Simulation summary

| crystal | symmetry | system | theory | result | measured |
|---|---|---|---|---|---|
| NaHF2 | R-3m | - | DFT-PBEsol | lowest optical phonon frequency at Γ (imaginary shown as negative) 154.8 cm-1; average linear thermal expansion coefficient at 300 K 29.77 ppm/°C; CTE perpendicular to c at 300 K 42.53 ppm/°C; linear thermal expansion coefficient parallel to the c axis at 300 K 4.249 ppm/°C; mean Gruneisen parameter ⟨γ⟩ (300 K) 1.184; heat capacity C_p at 300 K 70.56 J/(mol K) | heat capacity = 75 J/(mol K) (298 K) |
| zircon-type LuPO4 | I41/amd | - | PET-OMAD-S (machine-learned potential) | lowest optical phonon frequency at Γ (imaginary shown as negative) 95.55 cm-1; average linear thermal expansion coefficient at 300 K -1.224 ppm/°C; CTE perpendicular to c at 300 K -0.439 ppm/°C; linear thermal expansion coefficient parallel to the c axis at 300 K -2.793 ppm/°C; mean Gruneisen parameter ⟨γ⟩ (300 K) -0.162; heat capacity C_p at 300 K 103.98 J/(mol K) | linear thermal expansion coefficient = 6.2 10⁻⁶/K (zircon, 293 to 1273 K, dilatometer), linear thermal expansion coefficient = 6 10⁻⁶/K (in the basal plane, 298 to 1273 K, high-temperature powder XRD), linear thermal expansion coefficient = 7.25 10⁻⁶/K (zircon, along c, 298 to 1273 K, high-temperature XRD), heat capacity = 99.72 J/(mol K) (298.15 K, fit to adiabatic and drop calorimetry) |
| RbYTe2 | R-3m | - | DFT-PBEsol | lowest optical phonon frequency at Γ (imaginary shown as negative) 66.58 cm-1; average linear thermal expansion coefficient at 300 K 17.07 ppm/°C; CTE perpendicular to c at 300 K 14.21 ppm/°C; linear thermal expansion coefficient parallel to the c axis at 300 K 22.79 ppm/°C; mean Gruneisen parameter ⟨γ⟩ (300 K) 1.358; heat capacity C_p at 300 K 99.80 J/(mol K) | - |
| α-Ga2O3 | - | at 12 GPa | DFT-PBEsol | lowest optical phonon frequency at Γ (imaginary shown as negative) 166.0 cm-1; average linear thermal expansion coefficient at 300 K 5.045 ppm/°C; mean Gruneisen parameter ⟨γ⟩ (300 K) 1.255; heat capacity C_p at 300 K 91.10 J/(mol K); S at 298.15 K 78.10 J/(mol K) | Ga2O3 (rhombic) at ambient pressure: heat capacity = 92.1 J/(mol K) (298 K); Ga2O3 (α (corundum), R-3c) at ambient pressure: linear thermal expansion coefficient = 11 10⁻⁶/K (powder, along c); Ga2O3 (β, monoclinic, C2/m) at ambient pressure: standard entropy = 85 J/(mol K) |
| SrI2 | Fm-3m | - | DFT-PBEsol | lowest optical phonon frequency at Γ (imaginary shown as negative) 83.20 cm-1; average linear thermal expansion coefficient at 300 K 27.22 ppm/°C; mean Gruneisen parameter ⟨γ⟩ (300 K) 2.045; heat capacity C_p at 300 K 77.73 J/(mol K); S at 298.15 K 160.62 J/(mol K) | SrI2 (Pbca): heat capacity = 81.6 J/(mol K) (298 K), standard entropy = 159.12 J/(mol K) (single crystal, 298.15 K, low-temperature calorimetry) |
| half-Heusler MgCuBi | F-43m | - | PET-OMAD-S (machine-learned potential) | lowest optical phonon frequency at Γ (imaginary shown as negative) 138.9 cm-1; average linear thermal expansion coefficient at 300 K 21.31 ppm/°C; mean Gruneisen parameter ⟨γ⟩ (300 K) 2.006; heat capacity C_p at 300 K 74.64 J/(mol K); S at 298.15 K 116.67 J/(mol K) | - |
| TiAl3-type InPd3 | - | - | DFT-PBEsol | lowest optical phonon frequency at Γ (imaginary shown as negative) 138.0 cm-1; average linear thermal expansion coefficient at 300 K 11.96 ppm/°C; mean Gruneisen parameter ⟨γ⟩ (300 K) 2.404; heat capacity C_p at 300 K 99.92 J/(mol K); S at 298.15 K 152.08 J/(mol K) | - |
| LiMg | P-6m2 | - | DFT-PBEsol | lowest optical phonon frequency at Γ (imaginary shown as negative) 148.6 cm-1; average linear thermal expansion coefficient at 300 K 26.84 ppm/°C; CTE perpendicular to c at 300 K 24.24 ppm/°C; linear thermal expansion coefficient parallel to the c axis at 300 K 32.04 ppm/°C; mean Gruneisen parameter ⟨γ⟩ (300 K) 1.118; heat capacity C_p at 300 K 47.56 J/(mol K) | - |
| C15 CaPd2 | - | - | DFT-PBEsol | lowest optical phonon frequency at Γ (imaginary shown as negative) 72.47 cm-1; average linear thermal expansion coefficient at 300 K 11.61 ppm/°C; mean Gruneisen parameter ⟨γ⟩ (300 K) 1.734; heat capacity C_p at 300 K 74.04 J/(mol K); S at 298.15 K 110.73 J/(mol K) | - |
| ordered Ga0.5Al0.5N | R3m | - | PET-OMAD-S (machine-learned potential) | lowest optical phonon frequency at Γ (imaginary shown as negative) 173.9 cm-1; average linear thermal expansion coefficient at 300 K 3.699 ppm/°C; CTE perpendicular to c at 300 K 3.722 ppm/°C; linear thermal expansion coefficient parallel to the c axis at 300 K 3.653 ppm/°C; mean Gruneisen parameter ⟨γ⟩ (300 K) 0.825; heat capacity C_p at 300 K 33.40 J/(mol K) | - |
| B3As2Sb | I-4m2 | - | PET-OMAD-S (machine-learned potential) | lowest optical phonon frequency at Γ (imaginary shown as negative) 122.3 cm-1; average linear thermal expansion coefficient at 300 K 4.061 ppm/°C; CTE perpendicular to c at 300 K 3.233 ppm/°C; linear thermal expansion coefficient parallel to the c axis at 300 K 5.717 ppm/°C; mean Gruneisen parameter ⟨γ⟩ (300 K) 0.734; heat capacity C_p at 300 K 108.06 J/(mol K) | - |
| Ag3Sn | Pm-3m | - | PET-OMAD-S (machine-learned potential) | lowest optical phonon frequency at Γ (imaginary shown as negative) 92.48 cm-1; average linear thermal expansion coefficient at 300 K 17.94 ppm/°C; mean Gruneisen parameter ⟨γ⟩ (300 K) 2.629; heat capacity C_p at 300 K 102.00 J/(mol K); S at 298.15 K 187.00 J/(mol K) | Ag3Sn (Pmmn): linear thermal expansion coefficient = 22.2 10⁻⁶/K (289 to 509 K), standard entropy = 187.5 J/(mol K) (298.15 K, solid-state EMF at 327-427 K) |
| Cd2MgS3 | Imm2 | - | DFT-PBEsol | lowest optical phonon frequency at Γ (imaginary shown as negative) 54.27 cm-1; average linear thermal expansion coefficient at 300 K 3.732 ppm/°C; mean Gruneisen parameter ⟨γ⟩ (300 K) 0.430; heat capacity C_p at 300 K 136.56 J/(mol K); S at 298.15 K 197.16 J/(mol K) | - |
| layered LiCoO2 | - | - | DFT-PBEsol | lowest optical phonon frequency at Γ (imaginary shown as negative) 246.2 cm-1; average linear thermal expansion coefficient at 300 K 11.30 ppm/°C; CTE perpendicular to c at 300 K 7.967 ppm/°C; linear thermal expansion coefficient parallel to the c axis at 300 K 17.98 ppm/°C; mean Gruneisen parameter ⟨γ⟩ (300 K) 1.387; heat capacity C_p at 300 K 72.84 J/(mol K) | linear thermal expansion coefficient = 13 10⁻⁶/K (polycrystal, 95% dense, 323 to 673 K, dilatometry), heat capacity = 71.56 J/(mol K) (298.15 K, adiabatic calorimetry) |
| NaLaS2 | R-3m | - | PET-OMAD-S (machine-learned potential) | lowest optical phonon frequency at Γ (imaginary shown as negative) 96.02 cm-1; average linear thermal expansion coefficient at 300 K -0.953 ppm/°C; mean Gruneisen parameter ⟨γ⟩ (300 K) -0.115; heat capacity C_p at 300 K 95.28 J/(mol K); S at 298.15 K 147.16 J/(mol K) | - |
| rhombohedral Al4C3 | R-3m | at 10 GPa | DFT-PBEsol | lowest optical phonon frequency at Γ (imaginary shown as negative) 166.0 cm-1; average linear thermal expansion coefficient at 300 K 4.263 ppm/°C; CTE perpendicular to c at 300 K 3.798 ppm/°C; linear thermal expansion coefficient parallel to the c axis at 300 K 5.193 ppm/°C; mean Gruneisen parameter ⟨γ⟩ (300 K) 1.073; heat capacity C_p at 300 K 111.44 J/(mol K) | Al4C3 (R-3m) at ambient pressure: heat capacity = 116.1 J/(mol K) (298.15 K) |